Simulation summary

AgSc2S4 (space group Fd-3m) by r2SCAN meta-GGA → incompressibility 72 GPa
CoPtO2 (space group R-3m) by r²SCAN+U → incompressibility 262 GPa
LaNiCuSi2 (space group I-4m2) by r2SCAN meta-GGA → incompressibility 122 GPa
Ta6Nb3Te2S3 (space group P21/m) by r²SCAN+rVV10 → incompressibility 114 GPa
BaYGe2 (space group Cmcm) by PET-OMat-S (machine-learned potential) → incompressibility 45 GPa
Y3PtZn2 (space group P4/mmm) by DFT (PBEsol) → incompressibility 81 GPa
NbCo2B2 (space group Cmc21) by r2SCAN meta-GGA → incompressibility 274 GPa
Pd2Te (space group Pnma) by r2SCAN meta-GGA → incompressibility 111 GPa
Ru3AlNi2 (space group P3m1) by DFT (PBEsol) → incompressibility 252 GPa
Y2CrO6 (space group C2/c) by r2SCAN meta-GGA → incompressibility 126 GPa
Sc2MgTiB4N2 (space group R-3m) by r2SCAN meta-GGA → incompressibility 192 GPa
In2Al3As4Sb (space group Imm2) by r2SCAN meta-GGA → incompressibility 64 GPa
HfMo2Si6 (space group C222) by PET-OMat-S (machine-learned potential) → incompressibility 178 GPa
NbRu5Si4 (space group P4/mmm) by DFT (PBEsol) → incompressibility 271 GPa
NiIrGe2 (space group Pmn21) by r2SCAN meta-GGA → incompressibility 170 GPa
Ca4Ir7Sb6 (space group Im-3m) by r2SCAN meta-GGA → incompressibility 131 GPa
Mn4Co5Ga (space group R-3m) by r2SCAN meta-GGA → incompressibility 179 GPa
Sc2RhZn3 (space group R-3m) by r2SCAN meta-GGA → incompressibility 116 GPa
BeGaAsTe (space group R3m) by r²SCAN+rVV10 → incompressibility 67 GPa
Sr2MnPd3As4 (space group P-4m2) by r2SCAN meta-GGA → incompressibility 86 GPa
MgSnCl6 (space group P312) by PET-MAD-S 1.6 (machine-learned potential) → incompressibility 38 GPa
S (space group C2) by r²SCAN+rVV10 → incompressibility 14 GPa [experiment: S (orthorhombic, Fddd): bulk modulus = 7.7 GPa]
Ni2O(SO4) (space group C2/m) by r²SCAN+U → incompressibility 77 GPa
La2SiO4(CO3) (space group P-1) by r2SCAN meta-GGA → incompressibility 112 GPa
BaRhCu2 (space group R3m) by r2SCAN meta-GGA → incompressibility 68 GPa
YHf3N (space group Pmn21) by r2SCAN meta-GGA → incompressibility 102 GPa
Sc3Ti5N8 (space group R-3m) by r2SCAN meta-GGA → incompressibility 264 GPa
NiAs-type PtSn (space group P63/mmc) by r²SCAN+rVV10 → incompressibility 153 GPa
PtNi2Cu3Al6 (space group I4mm) by PET-OMat-S (machine-learned potential) → incompressibility 141 GPa
HfBe13 (space group Fm-3c) by r2SCAN meta-GGA → incompressibility 129 GPa
Bi12SiO20 (space group I23) by revTPSS → incompressibility 62 GPa [experiment: bulk modulus = 63 GPa (powder, synchrotron X-ray diffraction under pressure)]
CsInCdCl6 (space group P312), on the lattice of CsGaCdCl6 by PET-OMAD-S (machine-learned potential) → incompressibility 22 GPa